Cu2OSeO3 (cubic, P213, Z = 8, powder, X-ray diffraction) | measured | volume of the unit cell 710.2 Å³